Calculated properties

## Rb$_4$GaBr$_5$ [I4]
r²SCAN+rVV10 results
formation energy relative to the convex hull: 63 meV/atom
atomisation energy per atom: 3.05 eV per atom
theoretical density: 3.53 g cm⁻³

## Nb$_2$Rh$_2$GaSb [I$\bar{4}$2d]
r²SCAN + spin-orbit coupling results
remark: The undoped crystal's own electrons and holes change the coefficient by 10 μV/K or more up to 10¹⁸ per cm³ at 600 K and up to 10¹⁹ at 900 K, and the second set's often at heavier doping and lower temperature too. Those values, of which some even have their sign reversed, hang on the gap, and on giving electrons and holes the same relaxation time. HSE06 gives these bands a gap of 0.91 eV
intrinsic Seebeck coefficient at room temperature: -258 μV K⁻¹
intrinsic Seebeck coefficient at 600 K: -163 μV K⁻¹
intrinsic Seebeck coefficient at 900 K: -156 μV K⁻¹

## Zr8GaCo3 [P422]
PBEsol results
electronic density of states near the Fermi level (within about 0.4 eV): 1.243 states/eV per atom
Hill shear modulus: 22.69 GPa
E$_{VRH}$: 64.19 GPa
ω$_{max}$(Γ) of the simulation cell: 226.1 cm^-1
Zr$_2$Co–Zr$_2$Ga mixing energy (I4/mcm endmembers as reference): 29.87 meV/atom
Poisson's ratio ν$_H$ in the Hill approximation: 0.414

## RhPd$_4$ [R$\bar{3}$m]
r2SCAN results
enthalpy of formation: 0.03 eV per atom

## MgTeO$_4$ [I$\bar{4}$]
PBEsol results
Hill shear modulus: 5.62 GPa
E$_{VRH}$: 14.18 GPa
second-order elastic constant C$_{11}$: 23.97 GPa
second-order elastic constant C$_{12}$: -1.23 GPa
second-order elastic constant C$_{13}$: 7.54 GPa

## hexagonal MoS$_2$(0001) on a tetragonal SrMoO$_4$(001) substrate, coincidence cell 2
r²SCAN+rVV10 results
work of separation W$_{sep}$: 0.298 J/m²
shortest nearest-neighbor distance across the interface: 2.99 Å
interface dipole potential step ΔV: -0.0136 eV

## ordered BaAgSb$_{0.5}$P$_{0.5}$ [P$\bar{6}$m2], electron carriers
HSE06 + spin-orbit coupling results
maximum S²σ/τ at room temperature for abs(S) ≥ 100 μV/K: 15 ×10¹⁰ W/(m K² s)

## ordered W$_{0.5}$Mo$_{0.5}$TeS [Pmn2$_1$]
r²SCAN+rVV10 results
enthalpy of formation: -0.56 eV per atom

## Zr$_2$IrPt [Pmc2$_1$]
r2SCAN results
interband part of Im ε(ω) at a photon energy of 3 eV: 18
interband part of Im ε(ω) at a photon energy of 5 eV: 13

## BaTiO3 [P63/mmc]
r2SCAN results
⟨q$_{Bader}$⟩(Ba): 1.61 e
⟨q$_{Bader}$⟩(Ti): 2.29 e
⟨q$_{Bader}$⟩(O): -1.30 e

## C$_{15}$H$_{22}$O [P2$_1$]
r²SCAN+rVV10 results
slope of E$_g$ versus pressure: 2.0 meV/GPa
theoretical dE_g/d ln V: -0.02 eV
theoretical change in the smallest direct energy gap per unit volumetric strain: -0.11 eV
B: 11.7 GPa

## Mn$_2$O(PO$_4$) [P$\bar{1}$]
r²SCAN+U results
enthalpy of formation: -2.33 eV per atom

## LaAg$_4$In$_8$ [I4/mmm]
r2SCAN results
C$_{abs}$/V of a small sphere in water (400–700 nm): 10 μm²/μm³
C$_{abs}$/V of a small sphere in water (700–1350 nm): 2.6 μm²/μm³

## Sr$_2$Pt$_4$Bi$_3$Sb [P$\bar{4}$m2]
r²SCAN+rVV10 results
zz component of the Sr electric-field-gradient tensor in its principal axis system: -0.40 ×10²¹ V/m²
EFG asymmetry (Sr): 0.49
modulus of the strontium nuclear quadrupole coupling e²Qq/h: 2.96 MHz
position of the highest-frequency peak in the strontium NQR spectrum: 0.483 MHz
zz component of the Sb electric-field-gradient tensor in its principal axis system: -9.99 ×10²¹ V/m²
EFG asymmetry (Sb): 0.00

## Sr2ZnN2 [I4/mmm], holes
HSE06 + spin-orbit coupling results
thermoelectric power (TEP) at 900 K with doping of 1e+18 per cubic centimetre: 740 μV K⁻¹
thermoelectric power (TEP) at 900 K with doping of 1e+19 per cubic centimetre: 542 μV K⁻¹
thermoelectric power (TEP) at 900 K with doping of 1e+20 per cubic centimetre: 344 μV K⁻¹
thermoelectric power (TEP) at 900 K with doping of 1e+21 per cubic centimetre: 153 μV K⁻¹

## Ge$_{22}$Sb$_{20}$Te$_{33}$Se$_{25}$ glass
r²SCAN+rVV10 results
remark: a learned potential made the glass; its conductivities tend to be high
Cahill-Watson-Pohl minimum thermal conductivity at room temperature: 0.26 W/(m·K)
Cahill-Pohl lower limit to the thermal conductivity at high T: 0.26 W/(m·K)
longitudinal wave velocity: 2.29 km s⁻¹
transverse sound velocity: 1.23 km s⁻¹

## C$_{24}$H$_{38}$N$_6$O$_4$P$_2$PdS$_4$ [P$\bar{1}$]
HSE06 results
theoretical band gap: 3.25 eV

## Tc$_3$Se$_4$I [P2$_1$/c], hydrogen in an interstitial position (H$_{\mathrm{i}}$), under the most favorable growth conditions for the defect
r²SCAN+rVV10 with HSE06 band edges results
formation energy in the +1 charge state with the Fermi level at the valence band maximum: 1.00 eV
formation energy in the 0 charge state with the Fermi level at the valence band maximum: 2.12 eV
formation energy in the -1 charge state with the Fermi level at the valence band maximum: 3.41 eV

## Ba3BiO6 [P21/c]
r2SCAN results
second-order elastic constant C$_{46}$: 2.3 GPa

## NaSCN [Pnma]
r2SCAN results
second-order elastic constant C$_{11}$: 32.3 GPa
second-order elastic constant C$_{12}$: 10.9 GPa
second-order elastic constant C$_{13}$: 11.3 GPa
second-order elastic constant C$_{22}$: 27.3 GPa
second-order elastic constant C$_{23}$: 11.2 GPa
second-order elastic constant C$_{33}$: 29.3 GPa

## Cs$_4$CdNi$_3$F$_{12}$ [R$\bar{3}$m]
r²SCAN+U results
⟨q$_{Bader}$⟩(Cs): 0.92 e
⟨q$_{Bader}$⟩(Cd): 1.51 e
⟨q$_{Bader}$⟩(Ni): 1.46 e
⟨q$_{Bader}$⟩(F): -0.80 e

## La2PtCuSn4 [Amm2]
r2SCAN results
enthalpy of formation: -0.77 eV per atom

## YFe$_2$Si$_2$ [I4/mmm], neutral vacant yttrium site (Va$_{\mathrm{Y}}$), Y-rich conditions
r2SCAN results
formation energy without structural relaxation: 4.79 eV
change in net magnetic moment: -1.5 μB

## Cr2P [P21/m], no spin
r2SCAN results
cell volume per atom: 11.9 Å3/atom
experimental value: Cr2P (Imm2): volume 12.10 Å³/atom (diffraction)